Simulation summary

HSE06 predicts that MnFeInGa [Pmmm, no. 47] (biaxial ε∥ = -2%, (010) plane) has a volume of 16.2 Å³/atom. PET-OMat (a learned potential that was trained on PBE), at its own relaxed structure and not DFT's predicts that La3Ni [Pnma, no. 62] has a volume of 30.1 Å³/atom. r2SCAN+rVV10 predicts that LiSnBi3 [P21/m] has a volume of 29.2 Å³/atom. r2SCAN gives BaGa2AlSi [Imm2] a volume of 22.0 Å³/atom. PBEsol gives Cr3Cu2 [I4/mmm] (at 4 GPa) (remark: doubtful) a volume of 11.2 Å³/atom. HSE06 gives Mg3BeS4 [I-42m] a volume of 20.4 Å³/atom. PET-MAD-S 1.6 (machine-learned potential) predicts that PdP2 [C2/c] has a volume of 16.8 Å³/atom. r2SCAN predicts that Fr2YAgF6 [Fm-3m] has a volume of 20.1 Å³/atom. r2SCAN+rVV10 predicts that CsPdTe [C2/m] has a volume of 35.2 Å³/atom. r2SCAN gives Li6H4O [Cmcm, no. 63] a volume of 8.2 Å³/atom. PBEsol predicts that zincblende gallium monoarsenide has a volume of 22.7 Å³/atom. When it is measured, the volume is 22.59 Å³/atom (diffraction). r2SCAN predicts that RaZnP2O7 [P-1, no. 2] has a volume of 13.7 Å³/atom.